Measured properties

formula	cell volume (lab-measured)
N2H8CuC3O4 (P21/c, 72 atoms per cell, 100 K, diffraction)	634.3 Å³, or 8.81 Å³ per atom